TaAs2 (I4/mmm) by PET-OMAD-S (machine-learned potential) → single-crystal elastic constant C44 72.88 GPa, Hill-averaged Poisson ratio 0.256, vL (polycrystal) 4.796 km s⁻¹, polycrystalline shear wave velocity 2.747 km s⁻¹, θD from the mean sound velocity 357.5 K
ZrSi (zirconium monosilicide) (Pnma), using the TiSi cell parameters by DFT-LDA → density of states within about 0.2 eV of the Fermi energy 0.222 states/eV per atom
Au2InAl2 (I4/mmm) by r2SCAN meta-GGA → average interband ε2 from 800 to 2500 nm 35.3, average C_abs/V of a small sphere in water (λ = 700–1350 nm) 2.5 μm² per μm³, average C_abs/V of a small sphere in water (λ = 400–700 nm) 11.2 μm² per μm³
Mg3Zn2O5 (C2/m) by DFT (PBE) (remark: doubtful) → hole effective mass mh* harmonically averaged over directions 0.972 m₀
Sr3PbNiO6 (R-3c) by r2SCAN meta-GGA → V/N 14.0 Å³/atom
Sr2SbI (P63/mmc) by HSE06 hybrid DFT → computed smallest valence-to-conduction band separation at the same k-point 2.03 eV
Cs2TlMnCl6 (R-3m) by r2SCAN+U → maximum magnetic moment on an individual atom 4.31 μB, saturation magnetisation μ_0M_s 0.00 T, magnitude of the spin polarization at the Fermi level 0.0 %, E(lowest non-FM order) − E(FM) -32 meV per magnetic atom
CsLiMoO4 (lithium cesium molybdate) (I-4) by DD-r2SCANH with spin-orbit coupling → offset of the lowest direct gap above the band gap computed with DD-r²SCANH 0.13 eV
rhombohedral bismuth triselenide by rev-vdW-DF2 → V/N 29.0 Å³/atom [experiment: volume 28.38 Å³/atom (diffraction)]
SrCaZnN2 (Cmcm) by DFT (PBEsol) → Hill-averaged shear modulus GH 40.53 GPa, E_Hill 103.7 GPa, highest zone-center phonon frequency of the computed cell 674.1 1/cm, E_mix (ref. Ca2ZnN2 and Sr2ZnN2, both I4/mmm) 24.14 meV per atom, Hill-averaged Poisson ratio 0.279, vL (polycrystal) 5.571 km s⁻¹
K4BeP2 (R-3m) by r2SCAN+rVV10 with independent particles and r2SCAN+rVV10's gap, where absorption reaches 1 per μm (remark: by direct transitions alone, 0.77 eV above the indirect gap) → threshold energy hν for an absorption coefficient of 1 per micron 2.30 eV
CuGa2Se4 (P-42m) by r2SCAN meta-GGA → ρ 5.27 g/cm^3, energy relative to competing phases 38 meV per atom, E_coh 3.35 eV/atom, density of states at the Fermi level 0.60 per eV per atom
PdSeO3 (palladium selenite) (P21/m) by HSE06+D3 → computed bandgap 3.08 eV [experiment: PdSeO3 (P21/m): optical gap 2.71 eV (nanostructure, 2 layers, UV-vis absorption)]
zincite (zinc(II) oxide), uniaxial strain ∥ [0001]: +1.5% by WC → lowest zone-center optical phonon frequency (negative if imaginary) 106.2 1/cm
CaYCuCl6 (10-12) surface (P312) by r2SCAN+rVV10 (remark: perhaps lowered by a distortion) → surface energy σ 0.21 J/m²
InAlSb2 (P-4m2), using the GaAlSb2 cell parameters by vdW-DF-cx (remark: doubtful) → electron band mass 0.26 m₀